Calculated properties

Crystal & Symmetry & System & Theory & Volume [Å³ per atom] & observed \\
\hline
orthorhombic perovskite yttrium scandate & - & - & DFT (r2SCAN) & 12 & - \\
SrNbNiAs2 & I-4m2 & - & r2SCAN+rVV10 & 21 & - \\
tetragonal Ta$_{5}$W & P4/mmm, tetragonal & - & DFT (PBEsol) & 17 & - \\
monoclinic Ta$_{2}$Nb$_{5}$V$_{5}$ & P2/m, monoclinic & superlattice period 1 + 1 & SOGGA & 16 & - \\
Ba3Bi4 & Fdd2 & - & r2SCAN+rVV10 & 42 & - \\
cubic Cu$_{4}$SeO & P$\bar{4}$3m, cubic & - & MACE-MPA-0+D3(BJ) (machine-learned potential) & 17 & - \\
tetragonal Fe2B & I4/mcm & - & DFT (r2SCAN) & 9 & volume = 9.24 Å³/atom (diffraction) \\
monoclinic MgPd$_{3}$B & Cm, monoclinic & - & DFT (r2SCAN) & 14 & - \\